DFT results

crystal, space group, system, theory, remark, result, measured
orthorhombic URe₂, -, -, r2SCAN, -, cell length a 5.841 angstrom; lattice parameter b 8.900 angstrom; lattice parameter c 8.254 angstrom; crystal density 18.90 g/cm³; average nearest-neighbour interatomic distance 2.611 angstrom, "a = 5.6, b = 9.18, c = 8.46 Å (diffraction, on the paper's own axes)"
Zr₅Ge₃P, "P6₃/mcm, No. 193", -, r2SCAN, -, modulus of rigidity 88.5 GPa; tensile modulus 217 GPa; Poisson's ratio σ 0.23; crystal density 6.93 g/cm³; bulk modulus 131 GPa; universal anisotropy 0.15, -
BaSr₅As₃, "P1, No. 1", -, r2SCAN, -, max. atomic moment 0.20 μ_B; magnetic polarization J 0.00 T; energy of the lowest non-ferromagnetic order relative to the ferromagnetic state -59 meV per magnetic atom, -
Ca2Zn5Al3, Ibam, -, r2SCAN, -, Zn–Al nearest-neighbor distance 2.50 angstrom; minimum Zn–Zn interatomic distance 2.54 angstrom; Ca–Zn nearest-neighbor distance 3.19 angstrom, -
Zr₂Ru₃Sb₂, "R3m, No. 160", -, r2SCAN shifted to the HSE06 gap, -, calculated onset–gap separation (E_onset − E_gap) 0.15 eV; direct-transition absorption onset at α = 10 × 10⁴ cm⁻¹ 1.75 eV; direct absorption coefficient at 589 nm 68 per μm; ideal solar conversion efficiency of a 0.5 micron thick PV cell without phonon-assisted absorption 28.4 %, -
BaRu₂Al₉, "P6/mmm, No. 191", -, r2SCAN, -, principal EFG component V_zz at the Ba site -2.40 ×10²¹ V/m²; Ba-site field-gradient asymmetry parameter 0.00; magnitude of C_Q(Ba) 13.7 MHz; maximum barium nuclear quadrupole resonance (NQR) frequency 6.84 MHz; principal EFG component V_zz at the Ru site 1.96 ×10²¹ V/m²; Ru-site field-gradient asymmetry parameter 0.00, -
Co₃AuAl₄, "P4/mmm, No. 123", -, r2SCAN, -, volume per atom 12.7 A^3/atom, -
dicalcium cuprate, "Immm, No. 71", -, rVV10, -, isotropic modulus of rigidity 62.5 GPa; aggregate Young's modulus 159 GPa; Poisson coefficient ν in the isotropic approximation 0.271; elastic tensor component C11 178 GPa; elastic tensor component C12 33.5 GPa; elastic tensor component C13 46.6 GPa, -
RhAgP₂O₈, "C2/m, No. 12", -, PBEsol, doubtful, E_form -1.51 eV atom⁻¹, -
Hf2Mn3Fe, R-3m, -, SevenNet-l3i5 (machine-learned potential), -, B_0 154 GPa, -
NbNO₂F₆, "C2/m, No. 12", at 1.5 GPa, HSE06+D3(BJ), -, calculated E_g 6.02 eV, -
Nb3Ru5Ni4, Pmmm, -2% biaxial strain in the (100) plane, r2SCAN, -, maximum first-shell Nb–neighbour separation r_max 2.699 angstrom; ε_zz (z normal to the (100) plane) 2.075 %, -